First-principles data

compound & space group & case & observed & functional & remark & result \\
\hline
half-Heusler ScPdSb & - & at 6 GPa & - & WC & - & theoretical lowest direct band-gap energy E_dir 1.296 eV \\
BaHf2O5 & C2/m & - & - & HSE06@PBE & - & theoretical bandgap energy 5.32 eV \\
chalcopyrite CdSiAs2 & I-42d & - & band gap 1.55 eV & hybrid DFT (HSE06) & - & theoretical bandgap energy 1.49 eV \\
Hf2WO7 & C2 & - & - & DFT (PBE) & - & density 8.54 g/cm³; decomposition energy (negative if stable) 59 meV per atom; cohesive energy 7.20 eV atom⁻¹ \\
BeGaAsTe & R3m & - & - & DFT (r2SCAN) & - & density 5.14 g/cm³; decomposition energy (negative if stable) 14 meV per atom; cohesive energy 3.39 eV atom⁻¹ \\
RbCd4As3 & P4/mmm & - & - & r2SCAN+rVV10 & - & decomposition energy (negative if stable) 6 meV per atom \\
WS2:Ta (20% MoS2, [Ta] = 10^20.55 cm⁻³, growth temperature 1025 °C, anion share 0.7) & - & - & - & r2SCAN & in holes, at the solubility limit & log10 of the doping limit per cubic centimeter 20.78 \\
Hf3NbC4 & Pm-3m & - & - & DFT (PBEsol) & - & Hill-averaged shear modulus G_H 206.5 GPa; Hill Young's modulus E_H 494.8 GPa; highest zone-center phonon frequency of the computed cell 598.6 cm⁻¹; energy of mixing ΔE_mix (reference states: HfC and NbC, both in space group Fm-3m) -9.225 meV per atom; Hill-averaged Poisson ratio 0.198; polycrystalline longitudinal elastic wave velocity v_l 6.808 km/s \\